First-principles data

Calculations on half-Heusler FeSbTa with TPSS yield a calculated energy band gap of 0.9 eV. When FeSbTa (F-43m) is measured, the band gap is 0.53 eV (room-temperature FTIR reflectance).
With r2SCAN+rVV10, we obtain for B2PrRh2Ru (P6222) a ħω_p (max) of 5.06 eV and a ratio of the largest to the intermediate principal plasma frequency of 1.8.
Calculations on Ba2La2Th2O9 (C2/m) with r²SCAN yield a ρ of 7.35 g/cm^3, a formation energy ΔEcp relative to the most competing phases of 92 meV atom⁻¹ and an E_coh per atom of 6.85 eV per atom.
With r2SCAN+rVV10, we obtain for Ca2CuP3Zn2 (P63/mmc) a calculated Kane parameter Ep for the transition across the lowest direct bandgap of 0.00 eV.
With r2SCAN, of the electrons alone, at long wavelengths, we obtain for NaAlBr4 (sodium aluminum bromide) (Cmcm) a refractive index anisotropy (Δn) of 0.031 and a refractive index (RI) of 1.652.
Calculations on ZrHg (Pm-3m) (no spin) with r²SCAN yield a volume of 21 A^3/atom. Experimentally, ZrHg (P4/mmm) has a volume of 20.65 Å³/atom (diffraction).
Calculations on Bi2Rb2S6Sn (P-3) with r²SCAN yield a volume of 29 A^3/atom.
With GGA-PBEsol, we obtain for Ir3Pd3Pt4H2 (Pmm2) (wavelength: 633, thickness: 10) a minimum plasma energy over polarizations of 3.65 eV, a reflectance at 633 nm of 78 %, a plasmonic quality factor −ε1/ε2 at 633 nm of 1.08, a lightness index L* of 89, a red–green coordinate a* of 0.00 and a CIELAB b* of 3.
Calculations on Hf2ZrB6 (P63/mmc) with r²SCAN yield a shear elastic modulus of 246.6 GPa and an E of 558 GPa.
With r2SCANh, we obtain for kesterite-type Ag2GeS4Zn a calculated minimum direct energy gap of 2.16 eV, a ρ of 4.66 g/cm^3 and a formation energy ΔEcp relative to the most competing phases of -20 meV atom⁻¹. Measurements on Ag2GeS4Zn (tetragonal) find a density of 4.6799 g/cm³ (calculated from X-ray cell). Measurements on Ag2GeS4Zn (tetragonal, I-42m) find a band gap of 2.5 eV.
Calculations on Ca3In2N4 (Pnnm) with r²SCAN yield a volume of 15 A^3/atom.
Calculations on GaHfMo8 (R-3m) with r²SCAN yield a magnetization M of 0.0 Bohr magnetons per atom.